DFT results

1. Nb$_{5}$In in P4/mmm, #123: optB88-vdW lowest ω$_{opt}$(Γ) (< 0 if imaginary) 82.58 1/cm
2. MgLaCu$_{2}$ in Fm$\bar{3}$m, #225, biaxially strained by +1.2% in the (111) plane: hybrid DFT (HSE06) V/N 21.0 A^3/atom
3. ZrTiAs$_{2}$ in P$\bar{6}$m2, #187: DFT (r2SCAN) As 4p orbital occupancy per atom 3.8, DOS-weighted average of E − E$_{F}$ over occupied As 4p states -3.76 eV
4. Mg$_{2}$ZrAg in P4/mmm, #123: DFT (r2SCAN) Zr 4d orbital occupancy per atom 3.5, DOS-weighted average of E − E$_{F}$ over occupied Zr 4d states -1.21 eV, Ag 4d orbital occupancy per atom 9.9, DOS-weighted average of E − E$_{F}$ over occupied Ag 4d states -5.29 eV
5. CuGa3P2Se2 in P-4m2: DFT (PBEsol) elastic tensor component C$_{13}$ 59.83 GPa, elastic tensor component C$_{33}$ 113.2 GPa, elastic tensor component C$_{44}$ 50.22 GPa, isotropic Poisson ratio (VRH) 0.283, v$_{L}$ (polycrystal) 5.139 km s⁻¹, polycrystalline shear wave velocity 2.829 km s⁻¹
6. La4IrPt2 in C2/m: DFT (r2SCAN) real permittivity ε′ at 633 nm -1.0, ε$_{2}$ at 633 nm 16
7. TaNb$_{3}$C$_{3}$ in R3m, #160: optB86b-vdW DOS within ~0.2 eV of E$_{F}$ 0.375 states/eV per atom
8. Sr$_{3}$Fe$_{2}$O$_{5}$ in Immm, #71: r2SCAN+U total magnetic moment per atom 0.00 μ_B/atom
9. Si-Al-B-O glass (cation ratio Si:Al:B = 71:23:6): r2SCAN+rVV10 (remark: a learned potential made the glass) Cahill-Pohl lower limit to the thermal conductivity at 300 K 1.1 W/(m K), κ$_{min}$ (Cahill-Pohl, high-T limit) 1.2 W/(m K), longitudinal sound speed c$_{L}$ 5.94 km s⁻¹, shear wave speed 3.59 km s⁻¹
10. orthorhombic AuSn$_{4}$ (001)/tetragonal AlInAs$_{2}$ (100) [zincblende (110)]: r2SCAN+rVV10 minimum atom–atom distance between film and substrate 2.61 Å, interface dipole potential step ΔV -0.45 eV
11. Zn$_{2}$CrV$_{3}$O$_{8}$ in R$\bar{3}$, #148: r2SCAN+U Zn phonon band center 189 1/cm, Cr phonon band center 311 1/cm, V phonon band center 294 1/cm, O phonon band center 474 1/cm
12. Pd$_{5}$Zn in Cmmm, #65: DFT (r2SCAN) shortest Pd–Zn distance 2.70 Å, Pd–Pd nearest-neighbor distance 2.71 Å
13. rock salt magnesium selenide in Fm$\bar{3}$m, #225: DFT (r2SCAN) rms vibrational amplitude of magnesium along a single axis at T = 0 K 0.062 Å, rms vibrational amplitude of selenium along a single axis at T = 0 K 0.042 Å
14. TiTa4Se2S6 in P63/mmc, double counting: fixed, bands: pbesol, kelvin: 300: PBEsol+DMFT at 300 K with a fixed double counting magnetic-ion contribution to the states at the poorer edge of the DMFT gap (0 if there is no gap or a wide band sets it) 0.00 %
15. Sr$_{2}$ZnSbN in P2$_{1}$/m, #11: r2SCAN and r2SCAN+rVV10 low-frequency dielectric constant 16.7
16. Ca$_{2}$PtSnO$_{6}$ in P2$_{1}$/c, #14, substitutional vanadium on the Sn site: r2SCAN with HSE06 band edges number of singly occupied orbitals in the +1 charge state 0.00, number of singly occupied orbitals in the 0 charge state 1, number of singly occupied orbitals in the -1 charge state 2
17. Li$_{2}$CeN$_{2}$ in P$\bar{3}$m1, #164: DFT (PBEsol) harmonic mean of the directional hole effective masses 0.973 m_e
18. Dy3FeO6 in Cmc21: r2SCAN+U avg. Bader vol. (Dy) 13.3 Å3, avg. Bader vol. (Fe) 10.0 Å3, avg. Bader vol. (O) 13.8 Å3
19. HfZr$_{3}$Au$_{8}$ in Immm, #71: r2SCAN+SOC V/N 18.5 A^3/atom
20. cubic cadmium indium sulfide: DFT (LDA) (remark: of the electrons alone, at long wavelengths) refractive index 2.74, n$_{max}$ − n$_{min}$ 0.000 [experiment: refractive index 2.55]
21. Sc3MgRh2 in P4/mmm: DFT (r2SCAN) shear modulus μ 40 GPa, modulus of elasticity 103 GPa
22. CsTaS3 in Pnma: r2SCAN+rVV10 distance to the convex hull 0.0 meV per atom, E$_{coh}$ 5.04 eV per atom, ρ 4.73 g/cm3, formation energy E$_{f}$ calculated with spin–orbit coupling (SOC) -1.372 eV per atom
23. Ti$_{8}$N$_{5}$ in C2/m, #12, neutral N monovacancy, at the N-rich extreme: DFT (r2SCAN) defect formation enthalpy ΔH$_{f}$ 4.33 eV
24. Ag$_{3}$NbS$_{4}$ in P$\bar{4}$3m, #215, conduction electrons: HSE06 with spin–orbit coupling Seebeck coefficient (1e+18 cm⁻³ doping, 300 K) -631 μV/K, Seebeck coefficient (1e+19 cm⁻³ doping, 300 K) -433 μV/K, Seebeck coefficient (1e+20 cm⁻³ doping, 300 K) -240 μV/K, Seebeck coefficient (1e+21 cm⁻³ doping, 300 K) -85 μV/K